Computed values

| compound | symmetry | case | method | remark | result | measured |
|---|---|---|---|---|---|---|
| SnFeMn6N2 | #123 | - | r²SCAN + spin-orbit coupling | - | orbital magnetic moment of nitrogen with spins along c -0.002 μB; m_L(N) with spins along the a direction -0.001 μB | - |
| Ba3CaS4 | Pmma | - | HSE06 hybrid DFT | - | ΔE relative to the P4/mmm configuration -1.884 meV atom⁻¹ | - |
| GexAg1−xS (x = 0.75) | #62 | random-alloy phase | HSE06 hybrid DFT | The cell didn't keep the structure that is given, since its atoms moved up to 1.5 Å from their sites and it was strained by 4%, so its values are those of a distorted form | computed E_gap 1.28 eV | - |
| SnIr2Ba2Si | #99 | - | vdW-DF-C09 | - | mean density of states in a window of roughly ±0.4 eV centred on E_F 0.565 states/eV per atom | - |
| InAgGeO4 | #82 | (100)-oriented surface, 10.8 Å film | SOGGA | - | surface IP 7.01 eV | - |
| AuBe | P213 | (201) surface | r2SCAN meta-GGA | - | work function φ 5.06 eV | - |
| Mo6AgS8 | #148 | neutral V_S center, site 6c at 0 0 0.22, S-rich | r2SCAN meta-GGA | ends as Ag on S's site beside a vacancy of Ag | energy of formation 2.86 eV | - |
| GaPt5Zr | #123 | - | r2SCAN meta-GGA | - | principal component of the electric field gradient at the zirconium site -2.36 ×10²¹ V/m²; asymmetry parameter of the electric field gradient at Zr 0.00; absolute value of the nuclear quadrupole coupling constant of zirconium 10.1 MHz; Zr NQR frequency ν_NQR (highest line) 3.02 MHz; principal component of the electric field gradient at the gallium site 0.63 ×10²¹ V/m²; asymmetry parameter of the electric field gradient at Ga 0.00 | - |
| NiCa2Sr | #12 | - | r2SCAN meta-GGA | - | computed E_gap 0.00 eV | - |
| Fm-3m Cu(100) on Fm-3m MgSe(100) | - | - | r²SCAN+rVV10 with HSE06 band edges | this method failed a lab check: a barrier's change between two metals on one substrate | electron injection barrier 0.487 eV; hole injection barrier 2.05 eV | - |
| hexagonal TaSi2(10-10)/cubic TiC(100) stack | - | - | r²SCAN+rVV10 | - | W_sep 2.74 J/m^2; shortest distance across the interface 1.93 Å; work function of TaSi2 minus that of TiC -0.790 eV | - |
| TiCuAl2 | P4/mmm | - | LDA+SOC | - | mean density of states in a window of roughly ±0.2 eV centred on E_F 0.467 states/eV per atom | - |
| Pm-3m SrTiO3(110) on Pbam Ca2SnO4(101) | - | - | r²SCAN+rVV10 with HSE06 band edges | - | hole barrier from SrTiO3 into Ca2SnO4 0.344 eV; electron barrier from Ca2SnO4 into SrTiO3 -0.795 eV | - |
| Sn2Ca4S3O5 | #6 | -0.5% biaxial strain in the (001) plane | HSE06 hybrid DFT | - | length of lattice vector a 6.623 Å; b-axis lattice constant 3.450 Å; cell length c 10.95 Å; ρ 3.925 g/cc; average nearest-neighbor distance 2.259 Å; shortest Ca–X distance (X in the first shell) 2.245 Å | - |
| Pt3MnZr2Si4 | #115 | - | r2SCAN meta-GGA | - | ρ 9.78 g/cc | - |
| CuV2ZrN | #123 | on the lattice of ZrTi2CuN | r2SCAN meta-GGA | - | average nearest-neighbor distance 2.240 Å; mean distance d_avg of the 2 nearest atoms from the V site 2.039 Å | - |
| P | P-3m1 | sheet, 3 layers | DFT-LDA | doubtful: the gap is so narrow that the bands may be crossed or inverted | computed E_gap 0.12 eV | P (Cmce): optical gap 1.15 eV (nanostructure, 2 layers, 77 K, polarised reflectance) |
| GaCo4Mn2Si | #166 | (10-11)-oriented surface, terminated by half a layer of Ga, with Co beneath | r2SCAN meta-GGA | - | tensile surface stress τ averaged over in-plane directions 1.9 N/m | - |
| Bi8PdZnRh2 | #47 | - | r²SCAN+D3(BJ)-ATM | - | computed E_gap 0.00 eV | - |
| SrSi7P10 | P1 | - | r²SCAN + spin-orbit coupling | The undoped crystal's own electrons and holes change the coefficient by 10 μV/K or more up to 10¹⁹ per cm³ at 900 K, and the second set's often at heavier doping and lower temperature too. Those values hang on the gap, and on giving electrons and holes the same relaxation time. r2SCAN usually makes a gap too narrow. HSE06 gives these bands a gap of 1.36 eV | intrinsic S at 600 K -568 μV K⁻¹; intrinsic S at 900 K -458 μV K⁻¹ | - |
| Cd(OH)F | P212121 | - | r2SCAN meta-GGA | - | per-atom electron population of the occupied F(2p) states 5.8; F 2p-band center vs. VBM (occupied states) -2.98 eV | - |
| Cs2U3H4P6O20 | #12 | - | r²SCAN+U | - | elastic constant C11 74.9 GPa; elastic constant C12 31.8 GPa; elastic constant C13 29.6 GPa; elastic constant C22 82.3 GPa; elastic constant C23 20.2 GPa; elastic constant C33 29.2 GPa | - |
| TlMo6Se8 | R-3 | - | r2SCAN meta-GGA | - | G 19.1 GPa; Young's modulus (Y) 50.1 GPa; transverse contraction ratio 0.31; ρ 7.02 g/cc; bulk modulus −V(∂P/∂V) 43.1 GPa; universal anisotropy 2.5 | - |
| AlNiHf | #189 | (10-10)-oriented surface, 17.7 Å film | r2SCAN meta-GGA | - | computed E_gap 0.00 eV | - |